First-principles data

At the PBEsol level, LaGaO3 [R-3c] (on the lattice of LaAlO3) shows a mean distance to the nearest neighbour of 2.005 Å and a mean distance from the Ga site to its 6 nearest neighbours of 1.915 Å.
According to r2SCAN+rVV10, NaCaBi [P4/nmm] has a net magnetic moment of 0.00 μB/atom.
According to PBE, Ni2NbB2 [C2/m] has a volume of 10.1 Å³/atom.
According to r²SCAN, Sr2C2S [C2/m] has a formation energy of -1.06 eV/atom.
According to r²SCAN, MnTi3N3 [P4/mmm] has a volume of 10.2 Å³/atom.
At the r²SCAN level, a neutral Sc vacancy in ScCu2AlO4 [P-3m1] (32-atom cell) shows a net spin moment of the cell of 3 μB and a largest spin moment on one atom of 0.237 μB.
When PtO2 (phase not stated) is measured, the formation enthalpy is -134 kJ/mol (298 K). According to LDA, PtO2 [R-3m] (compare: structure) has a volume in LDA of 11.34 Å³ per atom and a formation energy in LDA of -0.757 eV per atom.
At the PBEsol, from the optical spectrum level, RbZr3C2O2 [P63/mmc] (wavelength: 633, thickness: 10) shows a plasma energy of the free electrons of 3.67 eV.
At the r2SCAN+rVV10 level, InTeI [P21/c] shows a formation energy of -0.53 eV/atom.
According to the Bethe-Salpeter equation (on r2SCAN's bands), SbF3 [C2] has a binding energy of the lowest singlet exciton by the Bethe-Salpeter equation of 1.355 eV, a height of the first bright exciton above the lowest singlet of 0.000 meV, a total oscillator strength of the first bright exciton of 8.04 per nm³, a best-polarised oscillator strength of the first bright exciton of 24.1 per nm³ and a height of the lowest singlet exciton above the lowest triplet of 981.6 meV.
When TlYb2 (Pnma) is measured, the volume is 31.13 Å³/atom (diffraction). At the r²SCAN level, TlYb2 [P63/mmc] shows a volume of 28.7 Å³/atom.
At the r2SCAN+rVV10 level, Y2Ca3Te6 [R-3m] shows an exfoliation energy of 15.5 meV/Å².
At the r²SCAN level, OsAsTe [Fdd2] shows a net magnetic moment of 0.00 μB/atom.
At the PBEsol, harmonic level, AlMgKP2 [C2/m] (element: K) shows a lowest optical phonon at Γ (negative if imaginary) by PBEsol of 52 cm⁻¹, a highest phonon at Γ without the LO shift by PBEsol of 425 cm⁻¹, a lowest phonon among the waves that double the cell (negative if imaginary) by PBEsol of 28 cm⁻¹, a most imaginary phonon (negative, or 0 if there is none) by PBEsol of 0 cm⁻¹, a top of the phonon spectrum by PBEsol of 441 cm⁻¹ and a mean phonon frequency by PBEsol of 221 cm⁻¹.
At the PET-OMAD-S (machine-learned potential) level, Ni4ScZrSi4 [Cmmm] shows a volume of 13.5 Å³/atom.
At the r2SCAN+U level, MnNaRb2F6 [I4/mmm] shows a calculated least direct gap of 1.73 eV.
At the PET-OMAD-S+D3(BJ) (machine-learned potential) level, ZrHf2S4Te2 [C2/m] shows a shear modulus (Hill average) of 28.71 GPa, a Young's modulus (Hill average) of 69.44 GPa, a highest zone-centre vibration of the computed cell of 312.1 cm⁻¹, a Poisson's ratio (Hill average) of 0.209, a longitudinal speed of sound in a polycrystal of 3.428 km/s and a transverse speed of sound in a polycrystal of 2.078 km/s.
At the HSE06 level, Ta2SrN4 [P2/c] shows a calculated least direct gap of 2.63 eV.
According to r2SCANh, ordered In0.0625Ga0.9375N [P3m1] has a formation energy of -0.62 eV/atom.
In experiments on BeO (P63mc) at ambient pressure, the shear modulus is 165 GPa (293 K, polycrystal average from single-crystal data), the Young's modulus is 400 GPa (fiber) and the C11 is 460.6 GPa (single crystal, 300 K). In experiments on BeO (bromellite, P63mc) at ambient pressure, the C12 is 127 GPa and the C33 is 494 GPa (298 K). In experiments on BeO (wurtzite, P63mc) at ambient pressure, the C13 is 88.5 GPa (298 K, ultrasonic). According to PET-OMAD-S (machine-learned potential), α-BeO (P = 3 GPa) has a shear modulus (Hill average) of 146.9 GPa, a Young's modulus (Hill average) of 361.3 GPa, an elastic constant C11 of 432.8 GPa, an elastic constant C12 of 137.0 GPa, an elastic constant C13 of 90.98 GPa and an elastic constant C33 of 502.5 GPa.
In experiments on ReBiO4 (Cmcm), the volume is 13.20 Å³/atom (diffraction). According to r²SCAN, ReBiO4 [Cmcm] has a volume of 13.3 Å³/atom.
At the r2SCAN+rVV10 level, Bi2Ca4Se [Cc] shows a net magnetic moment of 0.00 μB/atom.
At the r2SCAN+rVV10 level, Nb2SnSe4 [R-3m] (remark: the magnetic order is undecided) shows a size of the spin polarisation at Fermi level of 30 %.
At the a learned potential, in random cells that it relaxed and DFT didn't level, PtRhMgSc [F-43m] (pair: Pt Rh) shows an ordering energy by a learned potential, in cells that it relaxed and DFT didn't of 9 meV per atom.